olivine lithium zinc chloride (Li2ZnCl4) by r²SCAN -> heat capacity at 50 K and constant volume 49.7 J/(mol K), heat capacity at 100 K and constant volume 105.7 J/(mol K), heat capacity at 200 K and constant volume 149.1 J/(mol K), heat capacity at 298 K and constant volume 162.4 J/(mol K), heat capacity at 600 K and constant volume 171.5 J/(mol K), heat capacity at 1000 K and constant volume 173.6 J/(mol K)
Ag₄F₁₂Sr [Im3̄m] by r²SCAN -> energy above the convex hull 36 meV per atom, E_coh 3.16 eV/atom, density of states at the Fermi energy 0.35 per eV per atom, band value of the electronic specific heat coefficient 14.1 mJ/(mol K²), crystallographic density D_x 4.27 g/cc
BiTiZr₄ [C2/c] by r²SCAN -> energy above the convex hull 113 meV per atom, E_coh 5.06 eV/atom, density of states at the Fermi energy 1.01 per eV per atom, band value of the electronic specific heat coefficient 14.28 mJ/(mol K²), crystallographic density D_x 7.45 g/cc, DFT+SOC formation energy -0.089 eV/atom
CeNiSi₂ [Cmcm] by r²SCAN -> energy above the convex hull 0.0 meV per atom, E_coh 5.34 eV/atom, density of states at the Fermi energy 0.94 per eV per atom, band value of the electronic specific heat coefficient 8.88 mJ/(mol K²), crystallographic density D_x 6.25 g/cc; vs measured: Sommerfeld coefficient 56.8 mJ/(mol K²) (roughly, after subtracting the heat capacity of LaNiSi₂, from the specific heat, on a single crystal), density 6.12 g/cm³ (CeNiSi2 type, X-ray density, X-ray diffraction)
Fe₆IrSi [P4/mmm] by r²SCAN -> energy above the convex hull 72 meV per atom, E_coh 5.11 eV/atom, density of states at the Fermi energy 0.77 per eV per atom, band value of the electronic specific heat coefficient 14.48 mJ/(mol K²), crystallographic density D_x 9.53 g/cc, DFT+SOC formation energy -0.137 eV/atom
Ga₂TaZn [P4/mmm] by r²SCAN -> energy above the convex hull 116 meV per atom, E_coh 3.87 eV/atom, density of states at the Fermi energy 0.42 per eV per atom, band value of the electronic specific heat coefficient 3.96 mJ/(mol K²), crystallographic density D_x 10.48 g/cc, DFT+SOC formation energy -0.089 eV/atom
As₄BaGa₂La₂ [Pc] by PET-MAD, harmonic, on a structure that the potential relaxed and DFT didn't -> MLIP ratio of the top to the bottom of the first phonon gap (1 if gapless) 1.08, MLIP zero-point energy E_ZPE 23.7 meV per atom, vibrational entropy at 298 K from a machine-learning potential 360.0 J/(mol K)
Ca2PdZn5 [Cmcm] by r²SCAN -> energy above the convex hull 53 meV per atom, E_coh 2.32 eV/atom, density of states at the Fermi energy 0.42 per eV per atom, band value of the electronic specific heat coefficient 7.84 mJ/(mol K²), crystallographic density D_x 5.53 g/cc
Cu₄Y₃Zn₄ [Immm] by r²SCAN -> energy above the convex hull 50 meV per atom, E_coh 3.36 eV/atom, density of states at the Fermi energy 0.74 per eV per atom, band value of the electronic specific heat coefficient 19.1 mJ/(mol K²), crystallographic density D_x 6.68 g/cc
As₃K₃Sn [Cm] by r2SCAN+rVV10 -> energy above the convex hull 56 meV per atom, E_coh 2.71 eV/atom, density of states at the Fermi energy 0.12 per eV per atom, band value of the electronic specific heat coefficient 2.03 mJ/(mol K²), crystallographic density D_x 3.54 g/cc, DFT+SOC formation energy -0.507 eV/atom
Al₃Co₂Cu₂ [C2/m] by PBEsol+DMFT -> γ_el 14.007 mJ/(mol K²)
CoPdS₃ [R3c] by PBEsol+DMFT -> γ_el 10.230 mJ/(mol K²)
AgAuSc₃ [Cmcm] by r²SCAN -> energy above the convex hull 80 meV per atom, E_coh 4.13 eV/atom, density of states at the Fermi energy 0.73 per eV per atom, band value of the electronic specific heat coefficient 8.60 mJ/(mol K²), crystallographic density D_x 7.06 g/cc, DFT+SOC formation energy -0.473 eV/atom
CsBF₄ (cesium fluoroborate) [Pnma] by r²SCAN -> phonon entropy at 50 K 39.6 J/(mol K), phonon entropy at 100 K 82.8 J/(mol K), phonon entropy at 200 K 139.2 J/(mol K), phonon entropy at 298 K 180.0 J/(mol K), phonon entropy at 600 K 265.2 J/(mol K), phonon entropy at 1000 K 336.0 J/(mol K)
Cu₂InSr₂ [Cmmm] by r²SCAN -> energy above the convex hull 66 meV per atom, E_coh 2.96 eV/atom, density of states at the Fermi energy 0.62 per eV per atom, band value of the electronic specific heat coefficient 7.35 mJ/(mol K²), crystallographic density D_x 5.31 g/cc
CrIr₁₂Mn₃ [P4/mmm] by r²SCAN -> energy above the convex hull 16 meV per atom, E_coh 6.40 eV/atom, density of states at the Fermi energy 0.82 per eV per atom, band value of the electronic specific heat coefficient 30.9 mJ/(mol K²), crystallographic density D_x 18.87 g/cc, DFT+SOC formation energy -0.243 eV/atom
BiSe₃Y [R3m] by r2SCAN+rVV10 -> heat capacity at 50 K and constant volume 54.5 J/(mol K), heat capacity at 100 K and constant volume 95.0 J/(mol K), heat capacity at 200 K and constant volume 116.0 J/(mol K), heat capacity at 298 K and constant volume 120.5 J/(mol K), heat capacity at 600 K and constant volume 123.5 J/(mol K), heat capacity at 1000 K and constant volume 124.5 J/(mol K)
B₂Ta₃ [P4/mbm] by PBEsol, harmonic, at constant volume -> vibrational heat capacity at 298 K from PBEsol harmonic phonon calculations 100.0 J/(mol K)
GeLa₂Rh₂ [C2/c] by r²SCAN -> energy above the convex hull 40 meV per atom, E_coh 5.41 eV/atom, density of states at the Fermi energy 0.69 per eV per atom, band value of the electronic specific heat coefficient 8.10 mJ/(mol K²), crystallographic density D_x 8.46 g/cc
Au₂Ba₃P₄ [C2/m] by r2SCAN+rVV10 -> energy above the convex hull 88 meV per atom, E_coh 4.11 eV/atom, density of states at the Fermi energy 0.36 per eV per atom, band value of the electronic specific heat coefficient 7.74 mJ/(mol K²), crystallographic density D_x 6.96 g/cc, DFT+SOC formation energy -0.949 eV/atom
B₅IMg₈N₁₀ [Imma] by r²SCAN -> heat capacity at 50 K and constant volume 53 J/(mol K), heat capacity at 100 K and constant volume 144 J/(mol K), heat capacity at 200 K and constant volume 302 J/(mol K), heat capacity at 298 K and constant volume 396 J/(mol K), heat capacity at 600 K and constant volume 514 J/(mol K), heat capacity at 1000 K and constant volume 559 J/(mol K)
Cu₂MgSc₃ [P4/mmm] by r²SCAN -> energy above the convex hull 3 meV per atom, E_coh 3.79 eV/atom, density of states at the Fermi energy 0.61 per eV per atom, band value of the electronic specific heat coefficient 8.70 mJ/(mol K²), crystallographic density D_x 4.13 g/cc
CNi₂P₂Sr₂ [C2/m] by PBEsol+DMFT -> γ_el 8.512 mJ/(mol K²)
MnO₇RuS [P1̄] by PET-OMat, harmonic, on a structure that the potential relaxed and DFT didn't -> MLIP ratio of the top to the bottom of the first phonon gap (1 if gapless) 1.03, MLIP zero-point energy E_ZPE 80.1 meV per atom, vibrational entropy at 298 K from a machine-learning potential 173 J/(mol K)
Mn₃Pt [P6₃/mmc] by r²SCAN -> energy above the convex hull 24 meV per atom, E_coh 4.30 eV/atom, density of states at the Fermi energy 0.48 per eV per atom, band value of the electronic specific heat coefficient 4.52 mJ/(mol K²), crystallographic density D_x 10.27 g/cc, DFT+SOC formation energy -0.451 eV/atom
NiPd₃Sb₂ [Ibam] by r²SCAN -> energy above the convex hull 64 meV per atom, E_coh 3.99 eV/atom, density of states at the Fermi energy 0.66 per eV per atom, band value of the electronic specific heat coefficient 9.36 mJ/(mol K²), crystallographic density D_x 9.98 g/cc, DFT+SOC formation energy -0.312 eV/atom
α-GeTe [R3m] by r2SCAN+rVV10 -> phonon entropy at 50 K 14.8 J/(mol K), phonon entropy at 100 K 38.2 J/(mol K), phonon entropy at 200 K 69.2 J/(mol K), phonon entropy at 298 K 88.4 J/(mol K), phonon entropy at 600 K 122.8 J/(mol K), phonon entropy at 1000 K 148.2 J/(mol K); vs measured: standard entropy 21.5 cal/(mol K) (298 K)
Pd₇ScSi₂ [I4/mmm] by r²SCAN -> energy above the convex hull 22 meV per atom, E_coh 4.98 eV/atom, density of states at the Fermi energy 0.27 per eV per atom, band value of the electronic specific heat coefficient 6.5 mJ/(mol K²), crystallographic density D_x 9.10 g/cc
Y5Co2Te [I4/mcm] by r²SCAN -> energy above the convex hull 55 meV per atom, E_coh 4.45 eV/atom, density of states at the Fermi energy 0.59 per eV per atom, band value of the electronic specific heat coefficient 11.20 mJ/(mol K²), crystallographic density D_x 5.79 g/cc, DFT+SOC formation energy -0.411 eV/atom
Fe₂Hf₄IrRh [P4/mmm] by PBEsol+DMFT -> γ_el 37.848 mJ/(mol K²)
PdAl₂O₄ (palladium aluminate) [I4̄2d] by a learned potential, quasi-harmonic to first order, at constant pressure, without any electrons' part, on a structure that the potential relaxed and DFT didn't -> MLIP-predicted specific heat at constant pressure at 300 K 116.2 J/(mol K)
Co₄FePt₃ [Immm] by r²SCAN -> energy above the convex hull 42 meV per atom, E_coh 5.24 eV/atom, density of states at the Fermi energy 0.64 per eV per atom, band value of the electronic specific heat coefficient 12.08 mJ/(mol K²), crystallographic density D_x 14.13 g/cc, DFT+SOC formation energy -0.153 eV/atom